1. monoclinic UBa₂Na₃Se₆ in C2/m: r²SCAN+rVV10 magnetic moment 0.0 μB/atom
2. orthorhombic Ir₂RuCr in Pmm2: DFT (r2SCAN) magnetic moment 0.0 μB/atom
3. InAs₀.₄₃₇₅P₀.₅₆₂₅/InP₀.₆₈₇₅Sb₀.₃₁₂₅ heterojunction, coherently strained to (001)-oriented GaSb: HSE06 + spin-orbit coupling valence band lineup (first layer measured from the second layer) -0.244 eV, calculated energy gap of the first layer 0.645 eV
4. Cd4MgS4Se in R3m, +1.6% biaxial strain in the (11-20) plane: PBEsol+D3 average volume per atom 25 A^3/atom
5. half-Heusler PtScSb, -3% biaxial strain in the (110) plane: DFT-PBEsol lowest zone-center optical phonon frequency (negative if imaginary) 158.5 cm^-1, Tr(κ_L)/3 at room temperature 15.57 W/(m·K), Tr(κ_L)/3 at room temperature with zero isotopic mass variance 15.68 W/(m·K)
6. rhombohedral VO in R3̄m: SOGGA average volume per atom 9 A^3/atom; vs lab value: VO (Fm-3m): volume 8.74 Å³/atom (diffraction)
7. RbBaVS4 in P21/m: r²SCAN+rVV10 V_zz(Rb) -1.51 ×10²¹ V/m², asymmetry parameter of the electric field gradient at Rb 0.59, abs(C_Q) for Rb 4.87 MHz, frequency of the uppermost Rb NQR line 2.57 MHz, V_zz(Ba) -6.76 ×10²¹ V/m², asymmetry parameter of the electric field gradient at Ba 0.82
8. Tl2SnSeS in P21/m: r²SCAN+rVV10 Se 4p orbital occupancy per atom 4.5, occupied Se 4p band centre relative to the VBM -2.96 eV, S 3p orbital occupancy per atom 4.6, occupied S 3p band centre relative to the VBM -3.16 eV